According to SevenNet-l3i5 (machine-learned potential), CoCu7 (P-6m2) has a G_VRH of 51.99 GPa, an E_VRH of 142.6 GPa, an elastic constant C11 of 257.5 GPa, an elastic constant C12 of 169.6 GPa, an elastic constant C13 of 128.7 GPa and an elastic constant C33 of 296.2 GPa. At the r2SCAN-L level, BaO₆OsPt (P-31c) (remark: doubtful: the average over energy may be far from the value at the Fermi level itself, and can even change the other way) shows a mean density of states in a window of roughly ±0.4 eV centred on E_F of 0.320 states/eV per atom. At the r²SCAN level, Ba₂CdIrO₆ (Fm-3m) shows a magnitude of the Ir spin magnetic moment with spin-orbit coupling of 1.09 μB and a magnitude of the O spin magnetic moment with spin-orbit coupling of 0.17 μB. According to r²SCAN, SSc₆Se₂Te₃ (C2/m) has a density of states at the Fermi energy of 0.13 per eV per atom. At the r2SCAN+rVV10 level, cubic ZnSe(110) grown on cubic ZnS(110) (remark: this method missed its lab check) shows a barrier height for electrons going from the substrate to the film of -0.33 eV. According to r2SCAN+U, La₂MnO₁₂Ra₂W₂ (R-3m) has a magnitude of the Mn spin magnetic moment with spin-orbit coupling of 4.11 μB. At the SCAN level, FeB-type TiSi (Pnma) (+0.8% biaxial strain in the (100) plane) shows a volume per atom of 14.8 Å^3/atom. According to HSE06, Cr on Ga's site in GaAlO3 (Pna21) (site 4a at 0.18 0.15 0) has a charge-state transition level (2+/+) referenced to the VBM of 0.59 eV, a charge-state transition level (2+/+) under the CBM of 4.70 eV, a charge-state transition level (+/0) referenced to the VBM of 2.20 eV, a charge-state transition level (+/0) under the CBM of 3.09 eV, a charge-state transition level (0/−) referenced to the VBM of 4.16 eV and a charge-state transition level (0/−) under the CBM of 1.12 eV. According to PBEsol, MoSe2 (P42/mnm) has a volume per atom of 20.8 Å^3/atom. According to r²SCAN, B migration by the interstitial mechanism in SiC (P63mc) (4H, charge +3) has a migration barrier in the (0 0 1) plane of 1.39 eV and a three-dimensional diffusion barrier (upper limit) of 3.07 eV. According to r²SCAN, the (100) surface plane of CLa₂Si₂W₂ (C2/m) (top layer half a plane of La, then C) has a WF of 2.28 eV. According to r2SCAN+rVV10, CH₄LiN₃ (P2₁/c) has a bulk modulus divided by modulus of rigidity of 1.82, a speed of sound (longitudinal) of 6.12 km/s, a transverse wave speed c_T of 3.44 km/s, a Debye velocity of 3.83 km/s, a Debye temperature θ_D of 576 K and an amorphous limit of the lattice thermal conductivity of 1.8 W/mK. According to r²SCAN, AsCu₃ (I-43d) has a Fermi-level DOS projected onto Cu 3d orbitals (per eV per Cu atom) of 0.096, a Fermi-level DOS projected onto As 4s orbitals (per eV per As atom) of 0.019 and a Fermi-level DOS projected onto As 4p orbitals (per eV per As atom) of 0.34. According to r²SCAN, Ti₂WZn (Fm-3m) has a bandgap calculated with spin–orbit coupling (SOC) of 0.00 eV. According to HSE06, Al₂GeS (I-42d) has a volume per atom of 22.0 Å^3/atom. At the r²SCAN level, the (100) surface plane of LaMgPd₂Zn (I-4m2) (4.0 Å slab) (remark: doubtful) shows a mean density of states in a window of roughly ±0.2 eV centred on E_F of 0.495 states/eV per atom. According to r²SCAN, Ba₂ClGaO₃ (P4/nmm) (with the lattice vectors of Ba₂ScO₃Cl) has a wavenumber of the lowest-lying optical phonon at the Brillouin zone centre (negative if imaginary) of -129.1 cm⁻¹, an average high-frequency dielectric constant of 3.978, an orientationally averaged refractive index in the long-wavelength limit of 1.995 and a birefringence (n_e − n_o) of -0.105. At the r2SCAN with HSE06 band edges level, a TaN contact to H-terminated diamond(110) (remark: this method failed its lab check) shows an n-type SBH of 4.95 eV and a p-type SBH of 0.35 eV. At the r²SCAN level, In₃Mg₂Sr (Cmcm) shows an imaginary part of the interband dielectric function at 0.5 eV of 49, an imaginary part of the interband dielectric function at 0.75 eV of 42, an imaginary part of the interband dielectric function at 1 eV of 41, an imaginary part of the interband dielectric function at 1.25 eV of 48, an imaginary part of the interband dielectric function at 1.5 eV of 40 and an imaginary part of the interband dielectric function at 2 eV of 28. At the r2SCAN and r2SCAN+rVV10 level, AsCa₆PSb₂ (P2₁/c) shows an electronic dielectric constant of 7.76, an ionic part of the relative permittivity of 12.0, an optical index n of 2.79, a birefringence of 0.061, a sub-gap reflectivity R of 0.222 and an optical polarizability of 51.2 Å³ per formula unit. At the r2SCAN+rVV10 level, AuCuIn₂Te₄ (I-4) (remark: may be too low, without LO-TO splitting) shows an upper limit of the phonon spectrum of 178 cm⁻¹. At the HSE06 level, Heusler AlCo₂Nb (Fm-3m) (biaxially strained by -0.8% in the (001) plane) shows a total magnetic moment per atom of 0.51 μB per atom. In the lab, unstrained AlCo2Nb (Fm-3m) shows a saturation moment per atom of 0.338 μB (at 4.2 or 5 K). At the r²SCAN level, rhombohedral B₁₃C₂ shows a direction-averaged coefficient of linear thermal expansion (CLTE) at 300 K of 2.3 10⁻⁶/K, a linear thermal expansivity α averaged over the range 300–1000 K of 4.8 10⁻⁶/K, a fully quasi-harmonic thermal expansion coefficient at 300 K of 2.3 10⁻⁶/K, a Grüneisen parameter γ at 300 K of 0.59, a (∂P/∂T)_V at 300 K of 1.5 MPa/K and a relative volume increase due to zero-point motion of 1.16 % of volume. In experiments on it, the linear thermal expansion coefficient is 4.76 10⁻⁶/K (in the basal plane, 293 to 708 K, X-ray diffraction). According to r²SCAN, the (011) surface plane of Hf₂Mn₄Si₅ (Ibam) has a r2SCAN molecular adsorption energy of NH₃ of -1.54 eV.